First-principles data

Ag6SbBr12 (R-3, No. 148)
functional: r²SCAN+rVV10
worst-axis ρ0λ: 295 ×10⁻¹⁶ Ω m²

KHC4O4Cl2 (P1, No. 1)
functional: r2SCAN
remark: signs depend on the cell's orientation
piezoelectric constant d31: 3.7 pC/N
piezoelectric constant d32: -0.2 pC/N
piezoelectric constant d33: -12.4 pC/N
piezoelectric constant d34: -5.9 pC/N
piezoelectric constant d35: -0.6 pC/N
piezoelectric constant d36: -6.2 pC/N

RhPdCuIn intermetallic (F-43m, No. 216)
functional: r2SCAN
average Bader volume of Rh: 17.1 Å^3
average Bader volume of Pd: 16.6 Å^3
average Bader volume of Cu: 11.7 Å^3
average Bader volume of In: 14.2 Å^3

CuAl2(110) [I4/mcm]/MgF2(101) [P4_2/mnm] junction, fit 2
functional: r²SCAN+rVV10
remark: this method failed a lab check: work of separation
work of separation per unit area: 0.513 J/m2

AcPdAs (P63/mmc)
functional: HSE06
calculated band gap with SOC: 0.00 eV

ZrMnNiAl5 intermetallic (I4mm, No. 107)
functional: r2SCAN
real permittivity ε′ at 633 nm: 1.9
imaginary permittivity ε″ at 633 nm: 23

amorphous Al54Ba25Si16Sr5 oxide
functional: r²SCAN+rVV10
remark: a learned potential made the glass; this method failed its lab check; its conductivities tend to be low
κAF at 600 K: 0.807 W/(m·K)

HfSnP2O8 (C2/m, No. 12)
functional: r2SCAN
remark: has imaginary modes
clamped-ion dielectric permittivity ε(∞): 3.41
index of refraction: 1.85
birefringence Δn: 0.085
sub-bandgap reflectance: 0.088
αe: 17.7 Å³ per formula unit
highest infrared-active longitudinal optical mode frequency: 1178 cm^-1

indium chloride InCl3 (C2/m, No. 12)
functional: B3LYP
remark: it relaxed far from the starting structure
calculated smallest direct band-gap energy Eg,dir: 5.28 eV

ZnInGaO4 (R3m), Ti on In's site
functional: HSE06
remark: further charges may be stable
charge-state transition level (+/0) referenced to the VBM: 3.00 eV
charge-state transition level (+/0) under the CBM: 0.03 eV

NbAu2(10-10) [P6/mmm]/LaOS(110) [Cmce] junction
functional: r²SCAN+rVV10
remark: this method failed a lab check: work of separation
work of separation per unit area: 2.66 J/m2

Y3InO6 (Ia-3)
functional: r²SCAN+rVV10
calculated VBM–CBM gap: 2.94 eV
experimental value: Y1.5In0.5O3 (alloy, Ia-3): band gap = 4.7 eV (film, UV-vis transmission)

Ti2FePd9 (P4/mmm)
functional: r2SCAN
worst-axis ρ0λ: 35.8 ×10⁻¹⁶ Ω m²

CaEu2Al6Ge6 (P-31m), -4.5% biaxial strain in the (0001) plane
functional: PBEsol
calculated VBM–CBM gap: 0.00 eV

cesium chromium sulfide Cs2CrS3 (Cmce, No. 64)
functional: r²SCAN with spin–orbit coupling
anisotropy constant K: 0.031 MJ/m³
magnetocrystalline energy: 0.038 meV per magnetic atom
spin-only magnetisation: 0.12 T

schreibersite (Fe3P)
functional: r²SCAN+D4
single-crystal elastic constant C33: 293 GPa
single-crystal elastic constant C44: 87.7 GPa
single-crystal elastic constant C66: 114 GPa